tetragonal scheelite BiVO4 (I41/a, #88), F at the O position (F_O) by r²SCAN with HSE06 band edges (remark: further charges may be stable) => ε(+/0) − E_v 2.19 eV, E_c − ε(+/0) 1.09 eV
TaNbRh2Pt2Zn2 (C222, #21) by HSE => Debye temperature Θ_D from the average sound velocity 353.1 K
amorphous Si41Al31Sc28 oxide by a learned potential => volumetric mass density 2.815 g cm⁻³, atomic density 76.735 atoms/nm³, mean cationic coordination number 4.581
SrCa3Mg3 intermetallic (Cmmm, #65) by r²SCAN => bare plasma frequency ω_pl 3.87 eV, square root of the mean-square Fermi velocity 5.21 ×10⁵ m/s, product of resistivity and mean free path 18.1 ×10⁻¹⁶ Ω m², minimum unscreened plasma frequency 3.75 eV, largest principal plasma frequency 3.93 eV, ρλ along the most favorable axis 16.7 ×10⁻¹⁶ Ω m²
Sb2O3 (C2/m, #12) by r²SCAN+rVV10 shifted to the HSE06 gap => index of refraction at 29° to the a-axis for a wavelength of 589 nm 2.17, n (λ = 589 nm, E at 19° to c) 2.21, n (E ∥ b, λ = 589 nm) 2.35; vs measured: Sb2O3 (Fd-3m): refractive index 2.087 (at 589 nm)
Mg9AgIn2 intermetallic (P4/mmm, #123), Sn at the In position (Sn_In), 1 out of 8 by r²SCAN => cell parameter a 4.391 Å, lattice parameter c 13.34 Å, ⟨d⟩ from the doped site to its 12 NNs 3.148 Å, change in cell volume per atom 0.017 %
potassium neptunium fluoride (K3NpF6) (P21/c, #14) by r²SCAN shifted to the HSE06 gap => refractive index extrapolated to infinite wavelength 1.45, electronic contribution to the dielectric constant 2.10, refractive index at a wavelength of 589 nm 1.46, double refraction at long wavelengths 0.027, optical anisotropy Δn (589 nm) 0.035, energy at which direct absorption first reaches 1 per micrometre 4.63 eV
Nb2PdGa3 intermetallic (P63/mmc, #194) by r²SCAN => interband ε_2 at 0.5 eV 51, interband ε_2 at 0.75 eV 51, interband ε_2 at 1 eV 39, interband ε_2 at 1.25 eV 38, interband ε_2 at 1.5 eV 26, interband ε_2 at 2 eV 23
ZrV2S2Se4 (C2) by rev-vdW-DF2 (remark: doubtful: it includes the strain energy of another functional's geometry) => E_form -0.98 eV/atom
Sn(BF4)F (Cc) by r²SCAN+rVV10 => rigidity modulus 10.2 GPa, Young's modulus 26.3 GPa, Poisson ratio 0.29, ρ_calc 3.81 g cm⁻³, modulus of hydrostatic compression 17.5 GPa, universal anisotropy 2.4
Li4(O2)3 (Cc, #9) by r²SCAN (remark: has imaginary modes) => wavenumber of the most imaginary phonon mode -54 cm-1
HfPt6Cu (P4/mmm) by r²SCAN => E_form -0.65 eV/atom
NaMg3(HPO4)2(PO4) (C2/c, #15) by HSE => calculated E_gap 7.43 eV
Sc5Zn2Sn intermetallic (I4/mcm, #140) by r²SCAN => magnetization M 0.00 μB/atom
silver palladium fluoride (AgPd2F11) (Ibam, #72) by r²SCAN+rVV10 => minimum Pd–F interatomic distance 1.84 Å, minimum Ag–F interatomic distance 2.02 Å
Os/ZnTe(110) by r²SCAN with HSE06 band edges (remark: this method failed a lab check: a barrier's change between two contacts on one III–V crystal; this method failed a lab check: a barrier's change between two nitrides or other such compounds on Si or Ge) => n-type SBH 1.87 eV, p-type SBH 0.0935 eV
V2Te2O7F2 (P-1, #2) by r²SCAN+U+rVV10 => calculated E_gap 2.06 eV
Au2ZnSiS4 (Pmn21), -3.6% biaxial strain in the (001) plane, other dimensions held by HSE => calculated E_gap 2.31 eV
SrB2S4 (P21/c, #14), electron transport by r²SCAN + SOC => maximum power factor divided by relaxation time at room temperature 8.0 ×10¹⁰ W/(m K² s), maximum power factor divided by relaxation time at 600 K 13 ×10¹⁰ W/(m K² s), maximum power factor divided by relaxation time at 900 K 14 ×10¹⁰ W/(m K² s)
Ba4SrSb3O12 (Im-3m), 121Sb Mössbauer spectrum by r²SCAN => Sb isomer shift relative to InSb 3.60 mm/s, Sb quadrupole interaction eQV_zz 12.47 mm/s, electric field gradient V_zz at Sb -28.4 ×10²¹ V/m², EFG asymmetry (Sb) 0.00
Sr2Rh3PtBi4 intermetallic (P-4m2, #115) by r²SCAN+rVV10 => partial DOS of Sr 4d states at E_F per eV and Sr atom 0.39, partial DOS of Rh 4d states at E_F per eV and Rh atom 0.73, partial DOS of Pt 5d states at E_F per eV and Pt atom 0.37, partial DOS of Bi 6s states at E_F per eV and Bi atom 0.057, partial DOS of Bi 6p states at E_F per eV and Bi atom 0.44
II-Ni4Nb2O9 by r²SCAN+U => single-crystal elastic constant C11 259 GPa, single-crystal elastic constant C12 126 GPa, single-crystal elastic constant C13 128 GPa, single-crystal elastic constant C22 298 GPa, single-crystal elastic constant C23 133 GPa, single-crystal elastic constant C33 296 GPa
lead magnesium zirconium oxide (PbMg2ZrO6) (R-3, #148) by r²SCAN => mean atomic volume 11.9 Å³/atom
tuite (Ca3(PO4)2) by r²SCAN => minimum P–O interatomic distance 1.52 Å, minimum Ca–O interatomic distance 2.24 Å
ZrFeAl (Imma) by r²SCAN => bare plasma frequency ω_pl 3.59 eV, square root of the mean-square Fermi velocity 3.83 ×10⁵ m/s, product of resistivity and mean free path 15.5 ×10⁻¹⁶ Ω m², minimum unscreened plasma frequency 2.77 eV, largest principal plasma frequency 4.07 eV, ρλ along the most favorable axis 12.5 ×10⁻¹⁶ Ω m²
TaVMoIr intermetallic (F-43m, #216) by r²SCAN => d ln μ/d ln V of the magnetic moment μ 5.86, modulus of hydrostatic compression 253 GPa
ordered Ga0.5Al0.5N (Pmc21, #26), Mg at the Al position (Mg_Al) by r²SCAN with HSE06 band edges (remark: further charges may be stable) => number of unpaired electrons per defect of charge 0 1, number of unpaired electrons per defect of charge -1 0.00
Na2PaTe3 (C2/m) by r²SCAN+rVV10 shifted to the HSE06 gap => calculated energy difference ΔE (absorption onset minus band gap) 0.04 eV, energy at which direct absorption first reaches 10 per micrometre 3.63 eV, α_dir(589 nm) 0.00 per μm, ideal solar cell efficiency for a 0.5 μm thick absorber with direct absorption only 9.2 %
NiAu4Zn2 intermetallic (I4/mmm, #139) by r²SCAN => volume-specific absorption cross-section σ_abs/V of a small sphere in H₂O (400–700 nm) 15 μm²/μm³, volume-specific absorption cross-section σ_abs/V of a small sphere in H₂O (700–1350 nm) 3.2 μm²/μm³
lanthanum magnesium tin oxide (La2MgSnO6) (P21/c, #14), T = 300 K by r²SCAN => phonon thermal conductivity along the a axis 5.0 W m-1 K-1, b-axis lattice thermal conductivity 4.2 W m-1 K-1, c-axis phonon thermal conductivity k_ph 4.8 W m-1 K-1
glassy 96.4HfO2-3.6Al2O3 (mol%) by r²SCAN+rVV10 (remark: a learned potential made the glass) => specific heat capacity in the harmonic approximation at 500 K 0.330 J g⁻¹ K⁻¹, specific heat capacity in the harmonic approximation at 600 K 0.341 J g⁻¹ K⁻¹
gold copper indium sulfide (AuCuIn2S4) (I-4, #82) by BEEF-vdW => lowest zone-centre optic mode frequency (negative when imaginary) -25.76 cm-1